DFT results

compound & symmetry & system & lab value & theory & remark & result \\
\hline
Co$_5$B$_{16}$ (100) surface & Pmma & outermost layer half a layer of B, subsurface B & - & DFT (r2SCAN) & - & work function φ 5.37 eV \\
Pd$_2$HfGa & Pmmn & - & - & DFT (r2SCAN) & - & absorptive part ε$_2$ of the interband dielectric function averaged from 800 to 2500 nm 25 \\
AgSb$_5$ & Cmmm & - & - & r²SCAN+rVV10 & - & distance between the nearest silver and antimony atoms 2.99 angstrom; minimum Sb–Sb interatomic distance 2.99 angstrom \\
TiNi$_4$Au & F$\bar{4}$3m & 5 GPa & - & WC & - & electronic density of states near the Fermi level (within about 0.2 eV) 0.640 states/eV per atom \\
Rb$_3$Al$_2$As$_3$ & P2$_1$/m & - & - & r²SCAN+rVV10 & - & V$_{zz}$(Al) -1.79 ×10²¹ V/m²; asymmetry parameter of the electric field gradient at Al 0.63; Al quadrupolar coupling constant C$_Q$ (absolute value) 6.36 MHz; highest nuclear quadrupole resonance frequency of aluminum 1.79 MHz \\
Cs2ReH9 & P-62m & - & - & DFT (r2SCAN) & - & volume per atom 15.8 A^3/atom \\
eulytite (Bi$_4$Si$_3$O$_{12}$) & - & - & - & BEEF-vdW & - & C33 122 GPa; C44 47.4 GPa; C66 47.4 GPa \\
CaNi$_2$Si & R$\bar{3}$m & - & - & DFT (r2SCAN) & - & optical reflectivity R at 450 nm 48 %; optical reflectivity R at 550 nm 42 %; optical reflectivity R at 633 nm 51 %; optical reflectivity R at 650 nm 53 % \\
CdGa$_4$As$_4$Se & R3m & temperature: 300 & - & Boltzmann equation in the hybrid HSE06 & - & directionally averaged HSE06 κ$_L$ at 300 K 12.5 W/mK; phonon thermal conductivity κ$_{ph}$ in the direction where it is lowest, from the Boltzmann equation with HSE06 at 300 K 6.78 W/mK; lattice thermal conductivity anisotropy ratio κ$_{max}$/κ$_{min}$ at 300 K (BTE, HSE06) 2.28; average phonon linewidth as a percentage of frequency at 300 K from a BTE calculation at the HSE06 level 0.77 %; relative coherence contribution to the lattice thermal conductivity at 300 K (BTE, HSE06) 0.93 % \\
Ca$_2$(Se$_2$O$_5$)(SeO$_3$) & P$\bar{1}$ & - & - & DFT (r2SCAN) & - & high-frequency dielectric constant 3.20; phonon contribution to the static permittivity 5.14; index of refraction (n) 1.79; birefringence 0.188; sub-gap reflectivity R 0.080; electronic polarizability 19.8 Å³ per formula unit \\
BaCF & C2/m & (001) in-plane biaxial strain of +2.4% & - & DFT (PBEsol) & - & wavenumber of the lowest-lying optical phonon at the Brillouin zone centre (negative if imaginary) 54.00 cm⁻¹; mean clamped-ion dielectric constant 2.966; polarization-averaged long-wavelength refractive index 1.722 \\
BaFeCr$_2$O$_8$ & P$\bar{1}$ & - & - & r²SCAN+U & - & V$_{zz}$(Cr) 1.84 ×10²¹ V/m²; asymmetry parameter of the electric field gradient at Cr 0.19; Cr quadrupolar coupling constant C$_Q$ (absolute value) 6.68 MHz; highest nuclear quadrupole resonance frequency of chromium 3.36 MHz \\
NaZn$_2$AlSe$_4$ & I$\bar{4}$2m & - & - & PET-OMat-S (machine-learned potential) & - & volume per atom 25.4 A^3/atom \\
amorphous SiO$_2$–MgO–Al$_2$O$_3$ (82.3 mol% SiO$_2$, 13.5 mol% MgO, 4.2 mol% Al$_2$O$_3$) & - & - & - & r²SCAN+rVV10 & a learned potential made the glass & average Born dynamical charge of aluminum 2.71 e; average Born dynamical charge of magnesium 2.04 e; average Born dynamical charge of oxygen -1.65 e; average Born dynamical charge of silicon 3.21 e \\
marcasite FeTe$_2$ & - & V$_{\mathrm{Fe}}$ defect & - & r²SCAN with HSE06 band edges & further charges may be stable & number of unpaired spins in charge state 0 2; number of unpaired spins in charge state -1 1; number of unpaired spins in charge state -2 0.00 \\
BaAl$_4$O$_7$ & Pnma & inner-shell 3d electrons of Ba atoms, reference: barium, in space group 229 & - & DFT (r2SCAN) & - & binding energy E$_B$ (E$_{VBM}$ = 0) 778.95 eV; core-level ΔE$_b$ -1.55 eV; initial-state core-level shift -3.97 eV; screening contribution to ΔE$_B$ 2.42 eV \\
Cu2CdVS2Se2 & Fmm2 & - & - & DFT (r2SCAN) & - & a-axis length 7.933 angstrom; b-axis lattice constant 7.962 angstrom; unit cell dimension c 10.72 angstrom; D$_{calc}$ 5.025 g/cc; mean nearest-neighbour (NN) spacing 2.327 angstrom \\
hexagonal Mn$_3$Ge & - & uniaxially strained by -0.75% along [0001] & - & DFT (PBEsol) & - & wavenumber of the lowest-lying optical phonon at the Brillouin zone centre (negative if imaginary) 129.5 cm⁻¹ \\
ScPtAuIn & F$\bar{4}$3m & - & - & DFT (r2SCAN) & - & In 5s electron count per atom (filled states) 1.2; E$_F$-referenced center of mass of the occupied In 5s partial DOS -6.51 eV; In 5p electron count per atom (filled states) 2.5; E$_F$-referenced center of mass of the occupied In 5p partial DOS -3.72 eV \\
LiP & P2$_1$/c & - & - & HSE06 with spin–orbit coupling & - & undoped thermopower S at 900 K with relaxation time inversely proportional to the DOS -277 μV K⁻¹ \\
Li$_3$Mn$_4$PaO$_{12}$ & Im$\bar{3}$ & - & - & r²SCAN+U & - & net spin moment 0.60 μB/atom \\
Cs$_3$Li$_2$CeBr$_8$ & P$\bar{3}$m1 & - & - & r²SCAN+U & - & spacing between the uppermost valence band and the next one of like spin 0.22 eV; splitting between the highest spin-up and highest spin-down valence states 0.22 eV \\
WTe$_2$Cl$_6$ & P2$_1$/c & - & WTe2Cl6 (P-1): volume = 28.14 Å³/atom (diffraction) & r²SCAN+U+rVV10 & - & volume per atom 28.9 A^3/atom \\
RbNiRhS$_3$ & P2$_1$/m & - & - & DFT (r2SCAN) & - & net spin moment 0.00 μB/atom \\